Computed values

formula; symmetry; system; measured; functional; remark; result
OsSb₂; Pnnm, orthorhombic; calculated at 300 K; -; DFT-r2SCAN; -; "lattice thermal conductivity 25 W/(m K); isotopically pure lattice thermal conductivity 26 W/(m K); lattice thermal conductivity in 100 nm grains 14 W/(m K); lattice thermal diffusivity 14 mm²/s; isochoric heat capacity 1.82 MJ/(m³ K); heat capacity weighted anharmonic linewidth percent of frequency 0.25"
PtS₂; R3̄m, rhombohedral; calculated at 300 K; PtS2 (P-3m1): thermal conductivity 85.6 W/(m K) (film, 4 nm, in the basal plane, 295 K, optothermal Raman); r2SCAN+rVV10; -; "lattice thermal conductivity (a) 130 W/(m K); lattice thermal conductivity (b) 130 W/(m K); lattice thermal conductivity (c) 1.6 W/(m K)"
ZnNiCoF6; P-31c; at 300 K; -; r2SCAN+U; -; "lattice thermal conductivity (a) 7.6 W/(m K); lattice thermal conductivity (b) 7.6 W/(m K); lattice thermal conductivity (c) 7.1 W/(m K)"
AgS2; C2/m; at 300 K; -; r2SCAN+rVV10; -; "lattice thermal conductivity 3.3 W/(m K); isotopically pure lattice thermal conductivity 3.3 W/(m K); lattice thermal conductivity in 100 nm grains 2.6 W/(m K); lattice thermal diffusivity 1.8 mm²/s; isochoric heat capacity 1.80 MJ/(m³ K); heat capacity weighted anharmonic linewidth percent of frequency 2.6"
AuLa₄LiO₈; Cmmm, orthorhombic; calculated at 300 K; -; DFT-r2SCAN; -; "lattice thermal conductivity 4.9 W/(m K); isotopically pure lattice thermal conductivity 4.9 W/(m K); lattice thermal conductivity in 100 nm grains 3.7 W/(m K); lattice thermal diffusivity 2.1 mm²/s; isochoric heat capacity 2.35 MJ/(m³ K); heat capacity weighted anharmonic linewidth percent of frequency 3.3"
FeNiTeO₆; P4₂nm, tetragonal; calculated at 300 K; -; r2SCAN+U; -; "lattice thermal conductivity 13 W/(m K); isotopically pure lattice thermal conductivity 13 W/(m K); lattice thermal conductivity in 100 nm grains 8.5 W/(m K); lattice thermal diffusivity 4.4 mm²/s; isochoric heat capacity 2.93 MJ/(m³ K); heat capacity weighted anharmonic linewidth percent of frequency 1.2"
BaCaCdSb2; Cmc21; at 300 K; -; r2SCAN+rVV10; -; "lattice thermal conductivity (a) 2.2 W/(m K); lattice thermal conductivity (b) 1.5 W/(m K); lattice thermal conductivity (c) 1.3 W/(m K)"
AmOBr; P4/nmm, tetragonal; calculated at 300 K; -; r2SCAN+rVV10; -; "lattice thermal conductivity 5.1 W/(m K); isotopically pure lattice thermal conductivity 5.1 W/(m K); lattice thermal conductivity in 100 nm grains 3.9 W/(m K); lattice thermal diffusivity 2.8 mm²/s; isochoric heat capacity 1.83 MJ/(m³ K); heat capacity weighted anharmonic linewidth percent of frequency 1.5"
Ti₆Na₂O₁₃; C2/m, monoclinic; calculated at 300 K; -; DFT-r2SCAN; -; "lattice thermal conductivity (a) 1.3 W/(m K); lattice thermal conductivity (b) 2.5 W/(m K); lattice thermal conductivity (c) 2.2 W/(m K)"
AgMg2InSe4; Cm; at 300 K; -; r2SCAN+rVV10; -; "lattice thermal conductivity (a) 0.78 W/(m K); lattice thermal conductivity (b) 1.5 W/(m K); lattice thermal conductivity (c) 0.96 W/(m K)"
ZrY₂CaO₆; R3, rhombohedral; calculated at 600 K; -; DFT-r2SCAN; -; "lattice thermal conductivity 4.5 W/(m K); isotopically pure lattice thermal conductivity 4.5 W/(m K); lattice thermal conductivity in 100 nm grains 3.2 W/(m K); lattice thermal diffusivity 1.6 mm²/s; isochoric heat capacity 2.78 MJ/(m³ K); heat capacity weighted anharmonic linewidth percent of frequency 4.0"
RhCrBr₆; C2, monoclinic; calculated at 600 K; -; r2SCAN+U+rVV10; -; "lattice thermal conductivity 2.0 W/(m K); isotopically pure lattice thermal conductivity 2.0 W/(m K); lattice thermal conductivity in 100 nm grains 1.6 W/(m K); lattice thermal diffusivity 1.3 mm²/s; isochoric heat capacity 1.56 MJ/(m³ K); heat capacity weighted anharmonic linewidth percent of frequency 2.3"
Ni₅O₈; R3̄m, rhombohedral; calculated at 600 K; -; r2SCAN+U; -; "lattice thermal conductivity (a) 17 W/(m K); lattice thermal conductivity (b) 17 W/(m K); lattice thermal conductivity (c) 5.4 W/(m K)"
K₃B₆O₁₀Br; R3m, rhombohedral; calculated at 300 K; -; DFT-r2SCAN; -; "lattice thermal conductivity 2.4 W/(m K); isotopically pure lattice thermal conductivity 2.4 W/(m K); lattice thermal conductivity in 100 nm grains 2.0 W/(m K); lattice thermal diffusivity 1.3 mm²/s; isochoric heat capacity 1.85 MJ/(m³ K); heat capacity weighted anharmonic linewidth percent of frequency 2.2"
FeBAs2O6; C2/c; at 300 K; -; r2SCAN+U+rVV10; -; "lattice thermal conductivity 3.3 W/(m K); isotopically pure lattice thermal conductivity 3.3 W/(m K); lattice thermal conductivity in 100 nm grains 2.7 W/(m K); lattice thermal diffusivity 1.4 mm²/s; isochoric heat capacity 2.26 MJ/(m³ K); heat capacity weighted anharmonic linewidth percent of frequency 2.3"
chalcopyrite LiGaTe2; I-42d; at 300 K; -; r2SCAN+rVV10; -; "lattice thermal conductivity (a) 5.3 W/(m K); lattice thermal conductivity (b) 5.3 W/(m K); lattice thermal conductivity (c) 7.2 W/(m K)"
Be₂TeS; I4̄2d, tetragonal; calculated at 300 K; -; DFT-r2SCAN; -; "lattice thermal conductivity 32 W/(m K); isotopically pure lattice thermal conductivity 37 W/(m K); lattice thermal conductivity in 100 nm grains 10 W/(m K); lattice thermal diffusivity 18 mm²/s; isochoric heat capacity 1.80 MJ/(m³ K); heat capacity weighted anharmonic linewidth percent of frequency 0.42"
B2 AlRu; Pm3̄m, cubic; calculated at 600 K; -; DFT-r2SCAN; "metallic, and in good metals electrons carry most of the heat; by r2SCAN, their part is 110 W/(m K) at 300 K; the lattice part leaves out scattering by electrons, so may be too high"; "lattice thermal conductivity 20 W/(m K); isotopically pure lattice thermal conductivity 21 W/(m K); lattice thermal conductivity in 100 nm grains 11 W/(m K); lattice thermal diffusivity 6.6 mm²/s; isochoric heat capacity 3.03 MJ/(m³ K); heat capacity weighted anharmonic linewidth percent of frequency 2.5"
W3MoSe4S4; P-6m2; at 300 K; -; r2SCAN+rVV10; -; "lattice thermal conductivity (a) 97 W/(m K); lattice thermal conductivity (b) 97 W/(m K); lattice thermal conductivity (c) 1.1 W/(m K)"
IrLuSr₂O₆; P2₁/c, monoclinic; calculated at 600 K; -; DFT-r2SCAN; -; "lattice thermal conductivity 2.1 W/(m K); isotopically pure lattice thermal conductivity 2.1 W/(m K); lattice thermal conductivity in 100 nm grains 1.8 W/(m K); lattice thermal diffusivity 0.72 mm²/s; isochoric heat capacity 2.93 MJ/(m³ K); heat capacity weighted anharmonic linewidth percent of frequency 5.3"
ZnHgTe₂; Pmn2₁, orthorhombic; calculated at 300 K; -; r2SCAN+rVV10; -; "lattice thermal conductivity 1.1 W/(m K); isotopically pure lattice thermal conductivity 1.1 W/(m K); lattice thermal conductivity in 100 nm grains 0.70 W/(m K); lattice thermal diffusivity 0.84 mm²/s; isochoric heat capacity 1.29 MJ/(m³ K); heat capacity weighted anharmonic linewidth percent of frequency 3.8"
DyAlO3; Pnma; at 300 K; -; DFT-r2SCAN; -; "lattice thermal conductivity 11 W/(m K); isotopically pure lattice thermal conductivity 11 W/(m K); lattice thermal conductivity in 100 nm grains 6.2 W/(m K); lattice thermal diffusivity 3.8 mm²/s; isochoric heat capacity 2.96 MJ/(m³ K); heat capacity weighted anharmonic linewidth percent of frequency 1.5"
AgLaGeTe₃; P2₁/m, monoclinic; calculated at 300 K; -; r2SCAN+rVV10; -; "lattice thermal conductivity (a) 0.71 W/(m K); lattice thermal conductivity (b) 1.3 W/(m K); lattice thermal conductivity (c) 0.82 W/(m K)"
LiCaSb; Pnma; at 600 K; -; DFT-r2SCAN; -; "lattice thermal conductivity 1.8 W/(m K); isotopically pure lattice thermal conductivity 1.8 W/(m K); lattice thermal conductivity in 100 nm grains 1.4 W/(m K); lattice thermal diffusivity 1.1 mm²/s; isochoric heat capacity 1.65 MJ/(m³ K); heat capacity weighted anharmonic linewidth percent of frequency 4.4"
GaCo₄CuSe₈; F4̄3m, cubic; calculated at 300 K; -; DFT-r2SCAN; -; "lattice thermal conductivity 11 W/(m K); isotopically pure lattice thermal conductivity 12 W/(m K); lattice thermal conductivity in 100 nm grains 5.5 W/(m K); lattice thermal diffusivity 5.5 mm²/s; isochoric heat capacity 2.09 MJ/(m³ K); heat capacity weighted anharmonic linewidth percent of frequency 0.64"
GaZrHf; Fmmm, orthorhombic; calculated at 600 K; -; DFT-r2SCAN; "metallic, and in good metals electrons carry most of the heat; the lattice part leaves out scattering by electrons, so may be too high"; "lattice thermal conductivity 3.8 W/(m K); isotopically pure lattice thermal conductivity 3.9 W/(m K); lattice thermal conductivity in 100 nm grains 2.9 W/(m K); lattice thermal diffusivity 1.9 mm²/s; isochoric heat capacity 2.06 MJ/(m³ K); heat capacity weighted anharmonic linewidth percent of frequency 1.5"
In₂CuAgTe₄; I4̄2m, tetragonal; calculated at 300 K; -; r2SCAN+rVV10; -; "lattice thermal conductivity 3.0 W/(m K); isotopically pure lattice thermal conductivity 3.0 W/(m K); lattice thermal conductivity in 100 nm grains 1.6 W/(m K); lattice thermal diffusivity 2.4 mm²/s; isochoric heat capacity 1.28 MJ/(m³ K); heat capacity weighted anharmonic linewidth percent of frequency 2.4"
Cu2HgGeTeSe3; Cm; at 300 K; -; r2SCAN+rVV10; -; "lattice thermal conductivity 1.6 W/(m K); isotopically pure lattice thermal conductivity 1.6 W/(m K); lattice thermal conductivity in 100 nm grains 1.0 W/(m K); lattice thermal diffusivity 0.96 mm²/s; isochoric heat capacity 1.64 MJ/(m³ K); heat capacity weighted anharmonic linewidth percent of frequency 3.7"
trirutile Ta₂CoO₆; -; calculated at 600 K; -; r2SCAN+U; -; "lattice thermal conductivity 3.3 W/(m K); isotopically pure lattice thermal conductivity 3.3 W/(m K); lattice thermal conductivity in 100 nm grains 2.8 W/(m K); lattice thermal diffusivity 0.98 mm²/s; isochoric heat capacity 3.33 MJ/(m³ K); heat capacity weighted anharmonic linewidth percent of frequency 7.6"
GaMnLa₃Se₇; P6₃, hexagonal; calculated at 600 K; -; r2SCAN+rVV10; -; "lattice thermal conductivity 0.71 W/(m K); isotopically pure lattice thermal conductivity 0.71 W/(m K); lattice thermal conductivity in 100 nm grains 0.62 W/(m K); lattice thermal diffusivity 0.44 mm²/s; isochoric heat capacity 1.60 MJ/(m³ K); heat capacity weighted anharmonic linewidth percent of frequency 5.1"
CrVP₂O₈F₂; P1̄, triclinic; calculated at 600 K; -; r2SCAN+U; -; "lattice thermal conductivity (a) 5.1 W/(m K); lattice thermal conductivity (b) 3.9 W/(m K); lattice thermal conductivity (c) 5.6 W/(m K)"
Cr₃MnMg₂S₈; R3̄m, rhombohedral; calculated at 300 K; -; DFT-r2SCAN; "metallic, and in good metals electrons carry most of the heat; the lattice part leaves out scattering by electrons, so may be too high"; "lattice thermal conductivity 8.8 W/(m K); isotopically pure lattice thermal conductivity 8.9 W/(m K); lattice thermal conductivity in 100 nm grains 4.6 W/(m K); lattice thermal diffusivity 4.5 mm²/s; isochoric heat capacity 1.93 MJ/(m³ K); heat capacity weighted anharmonic linewidth percent of frequency 1.1"